Computed values

Task: estimate the r2SCAN result for CoAlO$_{3}$ (space group No. 155) (non-spin-polarized).
Answer: volume 8.5 A^3/atom

Q: What does r2SCAN give for Ta$_{5}$MoMn$_{4}$ (space group No. 123)?
A: The volume is 14.7 A^3/atom.

Task: estimate the HSE06 result for Mn2SiO4 (space group Fddd).
Answer: volume 11.3 A^3/atom
When Mn2SiO4 (Pnma) is measured, the volume is 11.61 Å³/atom (diffraction).

Task: estimate the r2SCAN result for Cu$_{2}$AuZn$_{5}$ (space group No. 69).
Answer: volume 13.7 A^3/atom

Task: estimate the r2SCAN+rVV10 result for B$_{3}$N$_{3}$H$_{3}$Br$_{3}$ (space group No. 62).
Answer: volume 16.1 A^3/atom
Experiment gives it a volume of 16.56 Å³/atom (123 K, diffraction).

Q: What does HSE06+D3 give for BaSiAs$_{2}$ (space group No. 122)?
A: The volume is 25.4 A^3/atom.

Q: What does HSE06+D3 give for Bi2STeCl2 (space group P3m1)?
A: The volume is 31.2 A^3/atom.

Task: estimate the r2SCAN+rVV10 result for NbW$_{4}$Cr$_{5}$ (space group No. 123).
Answer: volume 13.7 A^3/atom

Q: What does r2SCAN give for Na6PoO5 (space group I4mm)?
A: The volume is 14.2 A^3/atom.

Task: estimate the SCAN result for C15 ZrMo$_{2}$.
Answer: volume 18.1 A^3/atom
Experimentally, it has a volume of 18.20 Å³/atom (diffraction).

Q: What does BLYP give for AlP (space group No. 136)?
A: The volume is 22.5 A^3/atom.

Task: estimate the r2SCAN result for Pt$_{5}$Li (space group No. 123).
Answer: volume 14.7 A^3/atom